Calculated properties

formula & space group & case & expt. & theory & result \\
\hline
Mo₂Ta & P3̄m1 & - & - & PET-OMat-S (machine-learned potential) & Voigt–Reuss–Hill shear modulus 87.22 GPa; VRH Young's modulus 232.5 GPa; stiffness matrix element C11 348.8 GPa; stiffness matrix element C12 171.4 GPa; stiffness matrix element C13 184.1 GPa; stiffness matrix element C33 309.3 GPa \\
Al₂CoRu & P4/mmm & 1 + 1 superlattice & - & PET-OMat-S (machine-learned potential) & Voigt–Reuss–Hill shear modulus 102.0 GPa; VRH Young's modulus 257.6 GPa; polycrystalline Poisson's ratio ν (Hill average) 0.262; speed of sound (longitudinal, polycrystalline) 6.715 km s⁻¹; polycrystalline shear wave velocity 3.813 km s⁻¹; Θ_D (elastic) 541.6 K \\
N₂TiW & P6̄m2 & - & - & PET-OMAD-S (machine-learned potential) & Voigt–Reuss–Hill shear modulus 207.6 GPa; VRH Young's modulus 507.1 GPa; stiffness matrix element C11 577.7 GPa; stiffness matrix element C12 153.4 GPa; stiffness matrix element C13 156.3 GPa; stiffness matrix element C33 644.9 GPa \\
sulvanite-type Cu₃NbTe₄ & - & - & - & PBEsol & Voigt–Reuss–Hill shear modulus 23.91 GPa; VRH Young's modulus 58.88 GPa; stiffness matrix element C11 70.67 GPa; stiffness matrix element C12 19.48 GPa; stiffness matrix element C44 22.84 GPa \\
InGaSbP3 & P3m1 & - & - & PET-OMAD-S (machine-learned potential) & Voigt–Reuss–Hill shear modulus 14.37 GPa; VRH Young's modulus 39.50 GPa; stiffness matrix element C11 88.15 GPa; stiffness matrix element C12 69.97 GPa; stiffness matrix element C13 31.87 GPa; stiffness matrix element C33 59.06 GPa \\
CNTaTi & P4/mmm & - & - & PET-OMAD-S (machine-learned potential) & Voigt–Reuss–Hill shear modulus 157.0 GPa; VRH Young's modulus 397.5 GPa; stiffness matrix element C11 483.7 GPa; stiffness matrix element C12 258.0 GPa; stiffness matrix element C13 107.4 GPa; stiffness matrix element C33 635.8 GPa \\
RuIrCuPt & P4mm & - & - & PET-OMat-S (machine-learned potential) & Voigt–Reuss–Hill shear modulus 117.1 GPa; VRH Young's modulus 300.5 GPa; stiffness matrix element C11 455.1 GPa; stiffness matrix element C12 110.0 GPa; stiffness matrix element C13 169.6 GPa; stiffness matrix element C33 296.1 GPa \\
cubic barium metastannate & Pm3̄m & at 20 GPa & BaSnO3 (Pm-3m) at ambient pressure: Young's modulus = 244 GPa (powder, ultrasonic pulse-echo); BaSnO3 (cubic, Pm-3m) at ambient pressure: shear modulus = 99.9 GPa (ceramic, 298 K, about 95% dense) & PBE & Voigt–Reuss–Hill shear modulus 120.2 GPa; VRH Young's modulus 306.9 GPa; stiffness matrix element C11 413.3 GPa; stiffness matrix element C12 136.2 GPa; stiffness matrix element C44 109.4 GPa \\
C₂NTaZr₂ & P3̄m1 & - & - & PET-OMAD-S (machine-learned potential) & Voigt–Reuss–Hill shear modulus 156.0 GPa; VRH Young's modulus 387.9 GPa; stiffness matrix element C11 443.9 GPa; stiffness matrix element C12 140.8 GPa; stiffness matrix element C13 170.1 GPa; stiffness matrix element C33 421.0 GPa \\
K8Te3Se & Pm-3m & - & - & PBEsol+D3(BJ) & Voigt–Reuss–Hill shear modulus 7.80 GPa; VRH Young's modulus 20.83 GPa; maximum zone-centre phonon frequency ω_max of the modelled cell 162.5 cm^-1; E_mix (ref. K₂Te and K₂Se, both Fm3̄m) 6.051 meV/atom; polycrystalline Poisson's ratio ν (Hill average) 0.335; speed of sound (longitudinal, polycrystalline) 3.398 km s⁻¹ \\
beryllium tungstate & F4̄3m & - & - & PET-OMat-S+D3(BJ) (machine-learned potential) & Voigt–Reuss–Hill shear modulus 28.80 GPa; VRH Young's modulus 77.52 GPa; polycrystalline Poisson's ratio ν (Hill average) 0.346; speed of sound (longitudinal, polycrystalline) 5.940 km s⁻¹; polycrystalline shear wave velocity 2.883 km s⁻¹; Θ_D (elastic) 352.3 K \\
N₂OTi₂ & Cmc2₁ & - & - & SevenNet-0+D3(BJ) (machine-learned potential) & Voigt–Reuss–Hill shear modulus 24.50 GPa; VRH Young's modulus 60.63 GPa; polycrystalline Poisson's ratio ν (Hill average) 0.237; speed of sound (longitudinal, polycrystalline) 4.848 km s⁻¹; polycrystalline shear wave velocity 2.846 km s⁻¹; Θ_D (elastic) 378.0 K \\
In3Al2GaN6 & P31m & - & - & PET-OMat-S (machine-learned potential) & Voigt–Reuss–Hill shear modulus 78.25 GPa; VRH Young's modulus 198.7 GPa; maximum zone-centre phonon frequency ω_max of the modelled cell 684.3 cm^-1; E_mix (ref. InGaN₂ and InAlN₂, both P3m1) -1.463 meV/atom \\
diamond cubic Si & Fd-3m & - & shear modulus = 63.7 GPa (diamond cubic, 300 K, square root of c44(c11-c12)/2 from single-crystal constants), Young's modulus = 170 GPa (single crystal, bulk value), C11 = 167.72 GPa, C12 = 63.9 GPa (cubic, single crystal, 298 K), C44 = 79.56 GPa (cubic, single crystal), Poisson's ratio = 0.27 (single crystal, in (100) plane) & LDA & Voigt–Reuss–Hill shear modulus 65.89 GPa; VRH Young's modulus 161.1 GPa; stiffness matrix element C11 164.1 GPa; stiffness matrix element C12 63.11 GPa; stiffness matrix element C44 78.75 GPa; polycrystalline Poisson's ratio ν (Hill average) 0.223 \\
delafossite copper aluminum dioxide & R3̄m & - & - & PET-OMAD-S (machine-learned potential) & Voigt–Reuss–Hill shear modulus 76.54 GPa; VRH Young's modulus 201.1 GPa; maximum zone-centre phonon frequency ω_max of the modelled cell 746.8 cm^-1; polycrystalline Poisson's ratio ν (Hill average) 0.314; speed of sound (longitudinal, polycrystalline) 7.414 km s⁻¹; polycrystalline shear wave velocity 3.864 km s⁻¹ \\
AuInSn & F4̄3m & - & - & PET-OMat-S (machine-learned potential) & Voigt–Reuss–Hill shear modulus 14.84 GPa; VRH Young's modulus 40.55 GPa; stiffness matrix element C11 70.33 GPa; stiffness matrix element C12 40.66 GPa; stiffness matrix element C44 14.84 GPa; polycrystalline Poisson's ratio ν (Hill average) 0.366 \\